Calculated properties

We ran DFT (r2SCAN) on tetragonal Co14 Fe1 Ge1 in P4/mmm and found that its length of lattice vector a is 4.985 Å and its unit-cell parameter c is 7.126 Å. In experiments on YbTe (Fm-3m), a = 6.37 Å (diffraction). When B1 YbTe is calculated with LAK, the length of lattice vector a is 6.380 Å. As measured, unstrained ZnTe (zincblende, F-43m) has a density of 5.636 g/cm³. We ran hybrid DFT (HSE06) on ZnTe in P6422 (-1.2% biaxial strain in the (11-20) plane) and found that its length of lattice vector a is 4.285 Å, its unit-cell parameter c is 9.613 Å, its calculated density is 6.223 g/cm³, its average nearest-neighbor distance ⟨d_NN⟩ is 2.680 Å, its minimum first-shell distance around Te is 2.678 Å and its maximum first-shell Te–neighbour separation r_max is 2.694 Å. When a Sb_Bi center in tetragonal Bi1 In2 Pt9 in P4/mmm (1 of 4 replaced) is calculated with DFT (r2SCAN), the length of lattice vector a is 4.040 Å, the unit-cell parameter c is 12.16 Å, the average distance from the dopant site to its 12 nearest neighbors is 2.860 Å and the volumetric strain based on volume per atom is -0.485 %. We ran DFT (PBEsol) on orthorhombic Co1 Fe2 Ni5 in Pmmm (-2.4% axial strain in the [001] direction) and found that its length of lattice vector a is 3.506 Å, its unit-cell edge length b is 3.552 Å, its unit-cell parameter c is 6.756 Å, its calculated density is 9.160 g/cm³, its average nearest-neighbor distance ⟨d_NN⟩ is 2.431 Å and its minimum first-shell distance around Co is 2.422 Å. As measured, Mn7SiO12 (I41/acd) has a = 9.367, c = 18.583 Å (diffraction). We ran HSE06+D3 on Mn7SiO12 in I41/acd (remark: D3 may have made this false) and found that its length of lattice vector a is 9.384 Å and its unit-cell parameter c is 18.571 Å. In the lab, Ag1 Ga1 Se4 Zn2 (I-42m) shows a = 5.724, c = 11.337 Å (polycrystal, powder X-ray diffraction). We ran DFT (r2SCAN) on tetragonal Ag1 Ga1 Se4 Zn2 in I-42m and found that its length of lattice vector a is 5.824 Å, its unit-cell parameter c is 11.22 Å, its calculated density is 5.448 g/cm³ and its average nearest-neighbor distance ⟨d_NN⟩ is 2.455 Å. We ran DFT (r2SCAN) on orthorhombic Ag1 Al1 Mo3 Ru3 in Pmm2 and found that its length of lattice vector a is 4.890 Å, its unit-cell edge length b is 4.998 Å, its unit-cell parameter c is 4.873 Å, its calculated density is 10.12 g/cm³ and its average nearest-neighbor distance ⟨d_NN⟩ is 2.457 Å. We ran hybrid DFT (HSE06) on monoclinic Br4 Li1 Na1 Sr1 in Cm and found that its length of lattice vector a is 15.30 Å, its unit-cell edge length b is 4.549 Å, its unit-cell parameter c is 6.946 Å, its calculated density is 3.187 g/cm³, its average nearest-neighbor distance ⟨d_NN⟩ is 2.712 Å and its β angle of the conventional unit cell is 109.6 °. Experimentally, unstrained VRh3 (L1_2, Pm-3m) has a = 3.795 Å. When L12 VRh3 ((111)-plane biaxial strain: +2.4%) is calculated with DFT (r2SCAN), the length of lattice vector a is 3.825 Å, the calculated density is 10.68 g/cm³, the average nearest-neighbor distance ⟨d_NN⟩ is 2.673 Å, the minimum first-shell distance around V is 2.673 Å, the maximum first-shell V–neighbour separation r_max is 2.736 Å and the relative change in the (111) interplanar spacing is -1.192 %. When orthorhombic Hf2 O8 Si1 Ti1 in Cmm2 ((001)-plane biaxial strain: -1%) is calculated with DFT (PBEsol), the length of lattice vector a is 6.414 Å, the unit-cell edge length b is 6.465 Å, the unit-cell parameter c is 6.083 Å, the calculated density is 7.384 g/cm³, the average nearest-neighbor distance ⟨d_NN⟩ is 1.883 Å and the minimum first-shell distance around O is 1.794 Å. We ran DFT (r2SCAN) on a Fe_Nb center in tetragonal Ba3 Nb2 O7 in I4/mmm (1 of 4 replaced) and found that its length of lattice vector a is 4.090 Å, its unit-cell parameter c is 21.66 Å, its average distance from the dopant site to its 6 nearest neighbors is 2.133 Å and its volumetric strain based on volume per atom is -0.114 %. When rhombohedral Ba2 Br1 Sb1 in R-3m is calculated with DFT (r2SCAN), the length of lattice vector a is 5.025 Å, the unit-cell parameter c is 23.48 Å, the calculated density is 4.621 g/cm³, the average nearest-neighbor distance ⟨d_NN⟩ is 3.462 Å and the mean nearest-neighbour (NN) distance of antimony for a coordination number of 6 is 3.423 Å. We ran DFT (PBEsol) on monoclinic Cr1 N2 Nb1 in Cm and found that its length of lattice vector a is 5.005 Å, its unit-cell edge length b is 2.953 Å, its unit-cell parameter c is 5.424 Å, its calculated density is 7.505 g/cm³, its average nearest-neighbor distance ⟨d_NN⟩ is 2.087 Å and its β angle of the conventional unit cell is 107.3 °. When hexagonal Co5 Cu1 in P-62m is calculated with DFT (r2SCAN), the length of lattice vector a is 4.297 Å, the unit-cell parameter c is 4.044 Å, the calculated density is 9.201 g/cm³ and the average nearest-neighbor distance ⟨d_NN⟩ is 2.474 Å. We ran DFT (r2SCAN) on a Sb_Pb center in monoclinic Hf1 O3 Pb1 in P21/m (12.5% Sb-doped) and found that its length of lattice vector a is 5.363 Å, its unit-cell edge length b is 3.413 Å, its unit-cell parameter c is 8.227 Å, its average distance from the dopant site to its 4 nearest neighbors is 2.099 Å and its volumetric strain based on volume per atom is -1.591 %.